Computed values

[GGA-PBEsol] hexagonal RuIr (P-6m2): lowest zone-center optical phonon frequency (negative if imaginary) = 171.9 1/cm, average linear thermal expansion coefficient at room temperature = 5.866 10⁻⁶/K, in-plane (⊥ c) coefficient of linear thermal expansion at room temperature = 5.163 10⁻⁶/K, CTE ∥ c at room temperature = 7.273 10⁻⁶/K, overall Grueneisen parameter (T = 300 K) = 2.253, heat capacity at room temperature under constant pressure = 48.64 J/(mol K)
[GGA-PBEsol] cubic Ti4CN3 (Pm-3m): average linear thermal expansion coefficient at room temperature = 6.304 10⁻⁶/K, overall Grueneisen parameter (T = 300 K) = 1.762, heat capacity at room temperature under constant pressure = 145.04 J/(mol K), third-law entropy at 298.15 K = 109.12 J/(mol K)
[GGA-PBEsol] O3-NaCoO2: lowest zone-center optical phonon frequency (negative if imaginary) = 198.2 1/cm, average linear thermal expansion coefficient at room temperature = 10.01 10⁻⁶/K, in-plane (⊥ c) coefficient of linear thermal expansion at room temperature = 6.852 10⁻⁶/K, CTE ∥ c at room temperature = 16.33 10⁻⁶/K, overall Grueneisen parameter (T = 300 K) = 1.364, heat capacity at room temperature under constant pressure = 75.28 J/(mol K); vs measured: linear thermal expansion coefficient = 9.8 10⁻⁶/K (O3-type layered, powder, in the basal plane, 300 K, temperature-dependent synchrotron XRD), linear thermal expansion coefficient = 17.1 10⁻⁶/K (O3-type layered, powder, along c, 300 K, temperature-dependent synchrotron XRD)
[GGA-PBEsol] KBi2 (Fd-3m): lowest zone-center optical phonon frequency (negative if imaginary) = 38.51 1/cm, average linear thermal expansion coefficient at room temperature = 22.25 10⁻⁶/K, overall Grueneisen parameter (T = 300 K) = 1.958, heat capacity at room temperature under constant pressure = 78.03 J/(mol K), third-law entropy at 298.15 K = 168.51 J/(mol K)